| compound | space group | system | expt. | functional | remark | linear specific heat coefficient γ [mJ/(mol K²)] |
|---|---|---|---|---|---|---|
| RuPt3 | P4/mmm | - | - | PBEsol+DMFT | doubtful: the k-mesh, or the interpolation on it, may be too coarse | 16.324 |
| RuCo2PdNi4 | Pmmm | - | - | PBEsol+DMFT | - | 78.128 |
| Sc3FeIn3Ge2 | P-62m | (10-10) surface, 6.1 Å film | - | PBEsol+DMFT | - | 92.79 |
| CoB | P63/mmc | - | CoB (Pnma): Sommerfeld coefficient = 0.66 mJ/(mol K²) | PBEsol+DMFT | - | 1.162 |
| V3W2 | R-3m | - | - | PBEsol+DMFT | - | 15.305 |
| Fe4IrCuGe2 | P-4m2 | - | - | PBEsol+DMFT | - | 182.16 |
| Mn6N | P-31m | - | - | PBEsol+DMFT | - | 28.651 |
| PtPdSn4 | P4/mmm | - | - | PBEsol+DMFT | - | 4.986 |
| Ti3CoZn2 | P4/mmm | - | - | PBEsol+DMFT | - | 11.718 |
| Ti3Ir | Fm-3m | - | Ti3Ir (Pm-3n): Sommerfeld coefficient = 22.48 mJ/(mol K²) (from the heat capacity, on a polycrystal) | PBEsol+DMFT | not the ground state | 21.960 |
| Hf5Mn4Ru | P4/mmm | - | - | PBEsol+DMFT | - | 76.90 |
| Mo2WGe2 | P4/mbm | on the lattice of Ti2WGe2 | - | PBEsol+DMFT | - | 11.770 |
| Ti2MoSe2Te4 | P3m1 | with the lattice vectors of Ta2MoSe2Te4 | - | PBEsol+DMFT | - | 10.125 |
| RuRhFe2P4 | Pm | - | - | PBEsol+DMFT | - | 13.568 |
| Ba2RuRhGe2 | P-4m2 | -1% strain applied along the [100] axis | - | PBEsol+DMFT | - | 8.730 |
| B20 MnSi | P2_13 | +1.5% strain applied along the [001] axis | unstrained MnSi (B20, P213): Sommerfeld coefficient = 36 mJ/(mol K²) (helical magnetic state) | PBEsol+DMFT | - | 11.062 |
| Ca2CuO4 | I4/mmm | with the lattice vectors of Sr2CuO4 | - | PBEsol+DMFT | - | 2.121 |
| Sr3MnN3 | P63/m | +0.5% biaxial strain in the (0001) plane | - | PBEsol+DMFT | - | 46.613 |
| ScCo | Pm-3m | - | Sommerfeld coefficient = 2.96 mJ/(mol K²) (CsCl type) | PBEsol+DMFT | - | 3.314 |
| Co2NiB | I-4 | - | - | PBEsol+DMFT | - | 54.08 |
| Ti4C2SSe | P-6m2 | - | - | PBEsol+DMFT | - | 4.936 |
| V2ReS6 | Cm | +0.75% strain applied along the [010] axis | - | PBEsol+DMFT | - | 10.098 |
| Co3Cu2 (10-11) | R-3m | 4.3-Å-thick slab | - | PBEsol+DMFT | - | 152.50 |
| Heusler TiCo2Ge | - | - | - | PBEsol+DMFT | - | 25.056 |
| WMn2Pt | P4/mmm | - | - | PBEsol+DMFT | - | 26.396 |
| TiZrGe2Si2 | F222 | - | - | PBEsol+DMFT | - | 5.484 |
| RuNi5 | Pmmn | - | - | PBEsol+DMFT | - | 47.070 |
| Cr4Mn2CAs | P-3m1 | - | - | PBEsol+DMFT | - | 24.736 |
| MgRuO4 | Pnc2 | +1.6% isotropic strain within the (001) plane | - | PBEsol+DMFT | - | 10.656 |
| MgSc3Fe2 | P4/mmm | - | - | PBEsol+DMFT | - | 22.248 |
| NbW4 (100) | C2/m | 6.5-Å-thick slab | - | PBEsol+DMFT | - | 13.655 |
| MgNi3 | P6_3/mmc | - | - | PBEsol+DMFT | - | 43.76 |